| crystal | space group | system | method | remark | result | measured |
|---|---|---|---|---|---|---|
| ZnTe | F-43m | on the r2SCAN+rVV10 structure | mTASK | - | theoretical band-gap energy 2.66 eV | band gap 2.26 eV |
| V4Zn2CN | P-3m1 | - | DFT (r2SCAN) | - | zinc electric field gradient (V_zz) -7.20 ×10²¹ V/m²; asymmetry parameter η of the Zn EFG tensor 0.02; size of the Zn NMR quadrupolar coupling C_Q 21.2 MHz; highest pure quadrupole resonance frequency of zinc 6.37 MHz; carbon electric field gradient (V_zz) 0.19 ×10²¹ V/m²; asymmetry parameter η of the C EFG tensor 0.04 | - |
| ScAuSi | P-6m2 | p-type transport | r2SCAN+SOC | The undoped crystal's own electrons and holes change the coefficient by 10 μV/K or more up to 10²⁰ per cm³ at 300 K, up to 10²⁰ at 600 K and up to 10²⁰ at 900 K, and the second set's often at heavier doping and lower temperature too. Those values, of which some even have their sign reversed, hang on the overlap, and on giving electrons and holes the same relaxation time. r2SCAN can close a real gap. HSE06 gives these bands no gap | thermoelectric power (TEP) at 900 K with doping of 1e+18 per cubic centimetre 10 μV/K; thermoelectric power (TEP) at 900 K with doping of 1e+19 per cubic centimetre 11 μV/K; thermoelectric power (TEP) at 900 K with doping of 1e+20 per cubic centimetre 14 μV/K; thermoelectric power (TEP) at 900 K with doping of 1e+21 per cubic centimetre 25 μV/K | - |
| α-quartz GeO2 | P3121 | F on O's site | DFT (r2SCAN) | - | metastable donor level (0/1+) above E_v 3.69 eV; metastable acceptor level (1-/0) above E_v 2.91 eV | - |
| Sb2TeS2 | C2/m | - | r2SCAN+rVV10 | - | convex hull distance ΔE_hull 115 meV atom⁻¹; cohesive energy per atom 2.99 eV atom⁻¹; ρ_calc 4.79 g/cm^3; energy of formation including the spin-orbit interaction -0.130 eV atom⁻¹ | - |
| Ba3FeO5 | Fmmm | - | DFT (r2SCAN) | - | mean local plus induced spin moment per Fe atom 3.98 μ_B | - |
| K2PaPuO6 | P4/mmm | - | r2SCAN+U | - | convex hull distance ΔE_hull 15 meV atom⁻¹; ρ_calc 6.73 g/cm^3 | - |
| KCr5S8 | C2/m | - | DFT (r2SCAN) | - | rms vibrational amplitude of S in the a direction at 298 K 0.081 angstrom; u_rms(S) along b at 298 K 0.076 angstrom; u_rms of S along c at 298 K 0.083 angstrom | - |
| GeB4O7 | Pmn21 | - | DFT (r2SCAN) | - | rms vibrational amplitude of O in the a direction at 298 K 0.062 angstrom; u_rms(O) along b at 298 K 0.064 angstrom; u_rms of O along c at 298 K 0.062 angstrom | - |
| La3RhO7 | Cmcm | - | hybrid DFT (HSE06) | - | theoretical band-gap energy 0.99 eV | - |
| Ta5W4Cu | P4/mmm | - | DFT (r2SCAN) | - | density of states at the Fermi level with spin-orbit coupling 0.85 per eV per atom; cohesive energy with SOC 7.22 eV atom⁻¹ | - |
| CsCr2Cl6 | P-31m | - | r2SCAN+U+rVV10 | - | net magnetic moment μ 0.78 μB/atom | - |